Within r²SCAN+rVV10, the molybdenum selenide Mo5Se8 in #160 is found to have a V/N of 21.7 A^3/atom.
Within SCAN+rVV10, SiGe4C3 in I-42m (+1.5% biaxial strain in the (100) plane) is found to have a V/N of 14.3 A^3/atom.
Within r²SCAN+rVV10, the thallium lead indium telluride Tl8PbInTe6 in #87 is found to have a V/N of 31.8 A^3/atom.
CsMoBr4 in P2/m was studied in DFT (r2SCAN), where its V/N equals 36.0 A^3/atom.
Within DFT-PBEsol, Co4Pt5 intermetallic in #139 is found to have a V/N of 13.2 A^3/atom.
Ba2N2Br in C2/c (-2.4% uniaxial strain along [100]) was studied in hybrid DFT (HSE06), where its V/N equals 24.9 A^3/atom.
Within DFT-PBEsol, Pb5SSe2Te2 in #160 is found to have a V/N of 29.7 A^3/atom.
Within Stillinger-Weber (force field), Hg4SSe3 in #8 is found to have a V/N of 27.3 A^3/atom.
CdZn3S2Se2 in #8 was studied in rev-vdW-DF2, where its V/N equals 23.2 A^3/atom.
Within r²SCAN+U, lithium nickel oxide in #12 is found to have a V/N of 8.4 A^3/atom.
S2As2O9 in P21/c (at 2 GPa) was studied in HSE06+D3(BJ), where its V/N equals 12.7 A^3/atom. In the lab, S2As2O9 (P21/c) at ambient pressure shows a volume of 14.13 Å³/atom (diffraction).
the gold germanide Au3Ge in #59 was studied in PET-OMat-S (machine-learned potential), where its V/N equals 18.1 A^3/atom.